Calculated properties

NbTeI (R3m, rhombohedral) was studied in r2SCAN+rVV10, where its density equals 6.91 g/cm³, its energy above competing phases equals 53 meV/atom and its cohesive energy equals 4.14 eV/atom.
titanium monosilicide (Fm3̄m, cubic) was studied in DFT-r2SCAN, where its volume equals 16.5 Å³/atom.
CsCdSb (P6̄m2, hexagonal) was studied in HSEsol, where its energy of formation equals -0.46 eV/atom.
Within HSE06+D3, KSbS2 (C2/c) is found to have a net moment of 0.00 μB/atom.
Within PBEsol+D3, rocksalt indium monotelluride is found to have a volume of 28.5 Å³/atom. Measurements on it find a volume of 29.22 Å³/atom (diffraction).
Within DFT-r2SCAN, alpha-quartz beryllium fluoride is found to have an energy of formation of -3.50 eV/atom. As measured, BeF2 (P3121) has a formation enthalpy of -1026.8 kJ/mol (quartz type, 298 K).
2H-tin(IV) sulfide (4.5 GPa) was studied in DFT (LDA), where its volume equals 19.9 Å³/atom.
Pb₄Se₃S (Pm3̄m, cubic) was studied in DFT-PBE (remark: doubtful: it includes the strain energy of another functional's geometry), where its energy of mixing from PbSe and PbS in the Fm-3m structure equals 8.595 meV/atom.